Calculated properties

hexagonal AuGaNiSc (P6₃mc)
functional: DFT-r2SCAN
crystallographic density Dx: 9.454 g cm⁻³
mean distance to the closest neighbouring atom: 2.596 angstrom
lattice constant a: 4.215 angstrom
length of lattice vector c: 8.454 angstrom
mean bond length between the Au site and its 11 nearest neighbours: 2.771 angstrom

orthorhombic As₂O₆S (P2₁2₁2), Ge on the As site (Ge_{As})
functional: DFT-HSE06
remark: further charges may be stable
ε(−/+) − Ev: 1.87 eV
Ec − ε(−/+): 3.92 eV

trigonal Br₆HgTlU (P3̄1c)
functional: r²SCAN+U
Vzz at the Tl nucleus: 4.43 ×10²¹ V/m²
EFG asymmetry parameter η at the Tl site: 0.00
Vzz at the Br nucleus: 11.1 ×10²¹ V/m²
EFG asymmetry parameter η at the Br site: 0.65
magnitude of e²qQ/h at the Br site: 82.6 MHz
highest nuclear quadrupole resonance frequency of bromine: 44.1 MHz

monoclinic AsBr₄Ra₄ (C2/m)
functional: r²SCAN+rVV10
unscreened Drude plasma frequency ħω_p: 1.99 eV
smallest eigenvalue of the unscreened plasma frequency tensor: 1.21 eV
position of the lowest plasmon resonance: 1.21 eV
transparency bandwidth above the plasmon resonance: 0.97 eV
fraction of incident sunlight absorbed by an opaque specimen: 81 %
luminous transmittance of a 10 nm thick film: 87 %

rhombohedral AlAu₃Sc₄ (R3̄m)
functional: DFT-r2SCAN
reflectivity for light of wavelength 450 nm: 43 %
reflectivity for light of wavelength 550 nm: 44 %
reflectivity for light of wavelength 633 nm: 46 %
reflectivity for light of wavelength 650 nm: 45 %

BiTe (P-3m1)
functional: r²SCAN+rVV10
average volume per atom: 35.1 A^3/atom
experiment: volume = 33.94 Å³/atom (diffraction)

tetragonal Ag₂BeS₄Sn (I4̄)
functional: DFT-r2SCAN
static dielectric constant κ: 9.5

monoclinic Ba₂InS₆U (P2₁/c)
functional: DFT-HSE06
theoretical minimum direct band gap: 2.27 eV

Y3Co2, (0001) film, about 12 Å thick, with La for the outermost Y
functional: DFT-r2SCAN
work function φ: 2.14 eV

Ba3MgPtO6 (R-3c), holes
functional: HSE06 + spin-orbit coupling
remark: The holes are so heavy that they may hop rather than move in bands, which the calculation assumes
Seebeck coefficient (1e+18 cm⁻³ doping, 600 K): 772 μV/K
Seebeck coefficient (1e+19 cm⁻³ doping, 600 K): 573 μV/K
Seebeck coefficient (1e+20 cm⁻³ doping, 600 K): 375 μV/K
Seebeck coefficient (1e+21 cm⁻³ doping, 600 K): 172 μV/K

NaCl-type barium polonide
functional: r²SCAN+rVV10
one-dimensional rms displacement of Ba atoms at 0 K: 0.042 angstrom
one-dimensional rms displacement of Po atoms at 0 K: 0.039 angstrom

MgMnV(PO4)2F2 (P1)
functional: r²SCAN+U shifted to the HSE06 gap
long-wavelength index of refraction: 1.87
clamped-ion dielectric permittivity ε(∞): 3.49
refractive index at a wavelength of 589 nm: 1.33
static electronic birefringence: 0.370
birefringence value (Δn) at λ = 589 nm: 0.878
photon energy hν at the 1 per micron onset of direct absorption: 1.65 eV

tetragonal Se₄SnZn₂(1 0 0) (I4̄2m)
functional: DFT-r2SCAN
surface energy: 0.37 J m⁻²

CaRhBi2 (Cmcm)
functional: r²SCAN+rVV10
Vzz at the Ca nucleus: -2.13 ×10²¹ V/m²
EFG asymmetry parameter η at the Ca site: 0.81
magnitude of e²qQ/h at the Ca site: 2.10 MHz
highest nuclear quadrupole resonance frequency of calcium: 0.419 MHz
Vzz at the Rh nucleus: 3.33 ×10²¹ V/m²
EFG asymmetry parameter η at the Rh site: 0.30

rhombohedral AgCSO₃F₃ (AgOTf) (R3̄), valence-band holes
functional: HSE06 + spin-orbit coupling
max. power factor/τ (T = 300 K): 11 ×10¹⁰ W/(m K² s)
max. power factor/τ (T = 600 K): 16 ×10¹⁰ W/(m K² s)
max. power factor/τ (T = 900 K): 18 ×10¹⁰ W/(m K² s)

orthorhombic F₄H₂Mg (Fddd)
functional: DFT-HSE06
theoretical minimum direct band gap: 9.91 eV
theoretical band gap in the presence of spin-orbit coupling: 9.91 eV